Calculated properties

Crystal, Symmetry, Case, Theory, Mean atomic volume [Å3/atom], expt.
La3InO3, C2/m, -, r2SCAN, 23, -
Ag5Sn, "C2, #5", -, r2SCAN, 18, -
Cu3Sn4O12, Im-3, -, r2SCAN, 11, -
Ti5NbFe4, P4/mmm, -, r2SCAN, 14, -
AlSn, "P-6m2, #187", -, MS-PBEl, 22, -
AlCuSc, "Amm2, #38", -, r2SCAN, 16, -
AsBrSe, "P21/m, #11", -, HSE06+D3(BJ), 25, -
AlMg5Ni6, "Immm, #71", -, MACE-MPA-0 (machine-learned potential), 14, -
alpha-magnesium pyrovanadate, "P21/c, #14", -, HSE06, 12, volume = 11.74 Å³/atom (diffraction)
C2GeMo2Sn, "I-4m2, #119", -, PET-MAD-S 1.6 (machine-learned potential), 17, -
RbK3Br4, Cmmm, -, r²SCAN+rVV10, 36, -
As3Nb4PRh4, "Pm, #6", -, r2SCAN, 15, -
Br6GaPa, "C2/m, #12", -, r²SCAN+rVV10, 35, -
Co8Fe3Ga5, "R-3m, #166", -, r2SCAN, 12, -
GaIr4Pr, "P6/mmm, #191", -, r2SCAN, 18, -
KRuO3, R-3, +3% biaxial strain in the (0001) plane, r2SCAN, 15, -